DFT results

[r2SCAN] Heusler Pd2HfAl (space group Fm-3m), (331) surface: electron work function = 4.4 eV
[r2SCAN] YRuSi (space group Pnma), (101) surface, ending in Y over YSi: electron work function = 2.9 eV
[r2SCAN] TaGa2 (space group Cmcm), (001) surface, ending in half a plane of TaGa2 over TaGa2: electron work function = 4.4 eV
[r2SCAN] (110) η-Ti3NiAl2N surface, top layer Al, then 2 Ti: electron work function = 3.7 eV
[r2SCAN] WNiP2 (space group P63/mmc), (0001) surface, ending in P over W: electron work function = 5.7 eV
[r2SCAN] (0001) Y8CuAl3 surface (space group P6_3mc, No. 186), top layer half a layer of Y, then Y: electron work function = 2.7 eV
[PBEsol] (110) ScHfIr2 surface (space group P4/mmm, No. 123), d_slab = 4.4 Å: electron work function = 4.0 eV
[r2SCAN] (221) MgRh2Sn surface (space group Fm-3m, No. 225): electron work function = 4.2 eV
[r2SCAN] (118) Ni7AlAs2 surface (space group I4/mmm, No. 139), nonmagnetic calculation: electron work function = 5.0 eV
[r2SCAN] (10-11) In3VO6 surface (space group R-3, No. 148), top layer O, then In, O and InO2: electron work function = 5.0 eV
[r2SCAN] (001) Co6Al5Si surface (space group Cmmm, No. 65), top layer half a layer of Al, then 3 Co: electron work function = 4.1 eV
[r2SCAN] Tb2CdGe2 (space group P4/mbm), (310) surface: electron work function = 3.7 eV
[r2SCAN] (111) Ta8CN7 surface (space group Fm-3m, No. 225), top layer N (out of 4 N), then 4 Ta: electron work function = 5.0 eV
[r2SCAN] (104) ordered RhIn0.75Ga0.25 surface (space group P4/mmm, No. 123): electron work function = 4.7 eV
[HSE12s] (10-10) Al5Si surface (space group P-62m, No. 189), d_slab = 4.2 Å: electron work function = 4.1 eV
[optB86b-vdW] (001) CoGe surface (space group Pnma, No. 62), d_slab = 12.1 Å: electron work function = 4.7 eV
[r2SCAN] (010) Zr6CuO surface (space group P-1, No. 2), top layer Cu, then Zr: electron work function = 4.0 eV
[r2SCAN] (111) rock-salt InSe surface (space group Fm-3m, No. 225), top layer half a layer of In, then Se: electron work function = 3.9 eV; vs measured: InSe (R3m): work function 4.5 eV ((001) face, XPS secondary-electron cutoff)
[r2SCAN] (210) TaCuSi surface (space group Pnma, No. 62): electron work function = 4.7 eV
[r2SCAN] (111) La3InB surface (space group Pm-3m, No. 221), top layer half a layer of B, then La3In: electron work function = 3.3 eV
[r2SCAN] (0001) YPt2Sn surface (space group P6_3/mmc, No. 194), top layer half a layer of Pt, then Y: electron work function = 3.5 eV
[vdW-DF] Cu2Sb2Se5, neutral Se-on-Cu antisite in a sheet, 36-atom cell (remark: doubtful): electron work function = 5.5 eV
[r2SCAN] (001) La3Cu2Al3 surface (space group Cmcm, No. 63), top layer La, then Cu: electron work function = 2.3 eV
[r2SCAN] LuPd7 (space group Fm-3m), (110) surface: electron work function = 4.5 eV
[vdW-DF3-opt2] (110) CaMgAgGa surface (space group F-43m, No. 216), d_slab = 4.9 Å: electron work function = 3.3 eV
[HSE06] CoSe, tellurium incorporated on the selenium sublattice in a sheet, 1 out of 18 (remark: doubtful: the cells may differ in a second way, such as a distortion that only some of them made, so their differences needn't come from the stated change): electron work function = 4.6 eV
[r2SCAN] (10-11) Pt2Ag surface (space group P-3m1, No. 164), d_slab = 13.6 Å: electron work function = 5.1 eV
[HISS] V2WSi6 (space group C222), (001) surface, 6.4 Å film: electron work function = 4.3 eV
[vdW-DF3-opt2] Zr2TaRh (space group P4/mmm), (110) surface, 7.0 Å film: electron work function = 4.3 eV
[r2SCAN] (01-15) ScTi2B4C surface (space group R-3m, No. 166): electron work function = 3.8 eV
[PBEsol] rock-salt HfN (space group Fm-3m), (100) surface: electron work function = 2.3 eV; vs measured: HfN (Fm-3m): work function 3.7 eV
[LDA] IrNi3B2, (100) film, about 11 Å thick ({111} on the underlying cubic axes), with Pd for the outermost Ir: electron work function = 4.8 eV